Computed values

formula & symmetry & theory & result & measured \\
\hline
Ag$_2$Sc$_5$ & #72 & r2SCAN & magnetisation 0.067 T; spin polarisation at Fermi level 38 % & - \\
ZnSe & #160 & Stillinger-Weber (force field) & volume 22.8 Å³ per atom & ZnSe (F-43m): volume = 22.76 Å³/atom (diffraction) \\
CsLiPuS3 & P21/m & r2SCAN+rVV10 shifted to the HSE06 gap & refractive index at long wavelengths 2.27; electronic permittivity 5.15; refractive index at 589 nm 2.42; birefringence at long wavelengths 0.319; birefringence at 589 nm 0.452; onset of direct absorption at 1 per μm 1.81 eV & - \\
V$_2$LiN$_3$ & #63 & r2SCAN & shear modulus 73 GPa; Young's modulus 181 GPa & - \\
Ca2Sn3O8 & P63mc & r2SCAN & percent change of axes for 1 percent of volume (a) 0.17; percent change of axes for 1 percent of volume (c) 0.65 & - \\
MgZrZn6 & Amm2 & r2SCAN & states at the Fermi level per eV per atom of its element (Zr 4d) 1.22; states at the Fermi level per eV per atom of its element (Zn 3d) 0.009 & - \\
Cu$_2$Sr$_3$Ge$_3$ & #63 & r2SCAN & plasma frequency 2.51 eV; rms Fermi velocity 3.28 ×10⁵ m/s; resistivity times mean free path 28.4 ×10⁻¹⁶ Ω m²; lowest plasma frequency 1.30 eV; highest plasma frequency 3.59 eV; resistivity times mean free path along best axis 16.3 ×10⁻¹⁶ Ω m² & - \\
Cd$_2$GePbP$_4$ & #82 & SevenNet-0 (machine-learned potential) & volume 25.9 Å³ per atom & - \\